Within PBEsol+DMFT, trigonal diniobium carbide (Nb2C) [P-3m1, no. 164] is found to have an electronic specific-heat coefficient γ of 2.895 mJ/(mol K²). Experiment gives Nb2C (orthorhombic) a Sommerfeld coefficient of 0.84 mJ/(mol K²) (low-temperature specific heat).
MnPdO4 [C2/m] was studied in r²SCAN+U+rVV10, where its vibrational entropy at 50 K equals 4.8 J/(mol K), its vibrational entropy at 100 K equals 16.8 J/(mol K), its vibrational entropy at 200 K equals 49.8 J/(mol K), its vibrational entropy at 298 K equals 85.2 J/(mol K), its vibrational entropy at 600 K equals 171.0 J/(mol K) and its vibrational entropy at 1000 K equals 242.4 J/(mol K).
Within r²SCAN+rVV10, non-crystalline Ge0.12As0.15Te0.1Se0.63 (remark: a learned potential made the glass) is found to have a vibrational entropy at 300 K of 5.12 k_B per atom and an E_ZPE of 25.9 meV/atom.
cubic MgAuGa [F-43m, no. 216] was studied in r²SCAN, where its E above hull equals 21 meV/atom, its crystal binding energy relative to isolated atoms equals 3.08 eV/atom, its D(EF) equals 0.37 per eV per atom, its bare linear specific-heat coefficient γb equals 2.64 mJ/(mol K²), its density equals 8.13 g/cm^3 and its formation energy per atom including spin-orbit coupling equals -0.449 eV/atom.
Within r²SCAN, harmonic, at constant volume, trigonal NaGa3N3H [P3m1, no. 156] is found to have a r²SCAN-calculated harmonic lattice heat capacity Cv at 298 K of 136.8 J/(mol K).
Within r²SCAN, LaMg2Si2 [P4/mmm] is found to have an E above hull of 0.0 meV/atom, a crystal binding energy relative to isolated atoms of 3.86 eV/atom, a D(EF) of 0.30 per eV per atom, a bare linear specific-heat coefficient γb of 3.55 mJ/(mol K²) and a density of 3.73 g/cm^3.
Within r²SCAN, hexagonal ordered GeTa0.5Nb0.5S2 [P-6m2, no. 187] is found to have an E above hull of 132 meV/atom, a crystal binding energy relative to isolated atoms of 5.03 eV/atom, a D(EF) of 0.29 per eV per atom, a bare linear specific-heat coefficient γb of 2.72 mJ/(mol K²), a density of 5.80 g/cm^3 and a formation energy per atom including spin-orbit coupling of -0.785 eV/atom.
GaAlBi2 [R3m] was studied in r²SCAN+rVV10, where its E above hull equals 18 meV/atom, its crystal binding energy relative to isolated atoms equals 2.95 eV/atom, its D(EF) equals 0.007 per eV per atom, its bare linear specific-heat coefficient γb equals 0.064 mJ/(mol K²), its density equals 6.74 g/cm^3 and its formation energy per atom including spin-orbit coupling equals 0.049 eV/atom.
Within r²SCAN, Ni3Ga7 with Fe on 2 of 6 Ni sites and Zn on 7 of 14 Ga sites (remark: it fails the test of stability) is found to have a relative formation volume of -3.47 %, a ΔfH of -0.0528 eV/atom and a reaction energy for formation from competing phases of 0.19 eV/atom.
rhombohedral YNi12B6 [R-3m, no. 166] was studied in r²SCAN, where its E above hull equals 0.0 meV/atom, its crystal binding energy relative to isolated atoms equals 5.51 eV/atom, its D(EF) equals 0.47 per eV per atom, its bare linear specific-heat coefficient γb equals 20.9 mJ/(mol K²) and its density equals 7.61 g/cm^3.
monoclinic Hg2CdSe3 [Cc, no. 9] was studied in r²SCAN+rVV10, where its vibrational entropy at 50 K equals 80.4 J/(mol K), its vibrational entropy at 100 K equals 148.2 J/(mol K), its vibrational entropy at 200 K equals 238.8 J/(mol K), its vibrational entropy at 298 K equals 295.8 J/(mol K), its vibrational entropy at 600 K equals 399.0 J/(mol K) and its vibrational entropy at 1000 K equals 474.6 J/(mol K).
tetragonal AgCu2SbS4 [I-42m, no. 121] was studied in r²SCAN, where its vibrational entropy at 50 K equals 46.4 J/(mol K), its vibrational entropy at 100 K equals 112.0 J/(mol K), its vibrational entropy at 200 K equals 214.4 J/(mol K), its vibrational entropy at 298 K equals 285.6 J/(mol K), its vibrational entropy at 600 K equals 420.0 J/(mol K) and its vibrational entropy at 1000 K equals 520.8 J/(mol K).
cubic Pd3In [Pm-3m, no. 221] was studied in PET-OMAD-S (machine-learned potential), where its lowest zone-center optical phonon frequency (negative if imaginary) equals 120.5 cm^-1, its coefficient of linear expansion at 300 K averaged over the three principal axes equals 14.40 ppm/K, its Grüneisen parameter at 300 K equals 2.646, its heat capacity at constant pressure (300 K) equals 99.68 J/(mol K) and its standard entropy at 298.15 K equals 154.84 J/(mol K).
Within r²SCAN+rVV10, monoclinic CaSc5Bi6 [C2/m, no. 12] is found to have an E above hull of 20 meV/atom, a crystal binding energy relative to isolated atoms of 4.07 eV/atom, a D(EF) of 0.19 per eV per atom, a bare linear specific-heat coefficient γb of 5.5 mJ/(mol K²), a density of 7.58 g/cm^3 and a formation energy per atom including spin-orbit coupling of -0.848 eV/atom.
Within PBEsol+DMFT, the (100) facet of monoclinic Ti4MoBi [C2/m, no. 12] (14.3-Å-thick slab) is found to have an electronic specific-heat coefficient γ of 19.950 mJ/(mol K²).
monoclinic Pt2Ni8Ga [C2/m, no. 12] was studied in PBEsol+DMFT, where its electronic specific-heat coefficient γ equals 98.83 mJ/(mol K²).
Within r²SCAN, BaMg2In3 [Cmcm] is found to have an E above hull of 91 meV/atom, a crystal binding energy relative to isolated atoms of 2.44 eV/atom, a D(EF) of 0.56 per eV per atom, a bare linear specific-heat coefficient γb of 7.86 mJ/(mol K²) and a density of 5.09 g/cm^3.
cubic NbPt3 [Pm-3m, no. 221] ((001) in-plane biaxial strain of -0.5%) was studied in PBEsol+DMFT, where its electronic specific-heat coefficient γ equals 17.364 mJ/(mol K²).
Within r²SCAN, tetragonal MgZr2As2 [P4/mbm, no. 127] is found to have an E above hull of 106 meV/atom, a crystal binding energy relative to isolated atoms of 4.73 eV/atom, a D(EF) of 0.29 per eV per atom, a bare linear specific-heat coefficient γb of 3.35 mJ/(mol K²) and a density of 6.09 g/cm^3.
Within PBEsol+DMFT, tetragonal IrNi6Au [P4/mmm, no. 123] is found to have an electronic specific-heat coefficient γ of 55.904 mJ/(mol K²).
tetragonal CoGaAsO [P4/nmm, no. 129] was studied in r²SCAN, where its E above hull equals 436 meV/atom, its crystal binding energy relative to isolated atoms equals 3.90 eV/atom, its D(EF) equals 0.32 per eV per atom, its bare linear specific-heat coefficient γb equals 3.04 mJ/(mol K²) and its density equals 5.83 g/cm^3.
C16 Zr2Ni [I4/mcm, no. 140] was studied in r²SCAN, where its E above hull equals 0.0 meV/atom, its crystal binding energy relative to isolated atoms equals 5.65 eV/atom, its D(EF) equals 0.94 per eV per atom, its bare linear specific-heat coefficient γb equals 6.69 mJ/(mol K²) and its density equals 7.29 g/cm^3. As measured, it has a Sommerfeld coefficient of 18 mJ/(mol K²) (at a low temperature, by calorimetry) and a density of 7.234 g/cm³ (single crystal, 293 K).
Within r²SCAN, Sc4PdZnGa2 [R-3m] is found to have an E above hull of 9 meV/atom, a crystal binding energy relative to isolated atoms of 4.10 eV/atom, a D(EF) of 0.45 per eV per atom, a bare linear specific-heat coefficient γb of 8.40 mJ/(mol K²) and a density of 5.52 g/cm^3.
Li2HgZnF8 [C2/m] was studied in r²SCAN, where its E above hull equals 35 meV/atom, its crystal binding energy relative to isolated atoms equals 3.12 eV/atom, its D(EF) equals 0.25 per eV per atom, its bare linear specific-heat coefficient γb equals 7.1 mJ/(mol K²), its density equals 5.12 g/cm^3 and its formation energy per atom including spin-orbit coupling equals -2.121 eV/atom.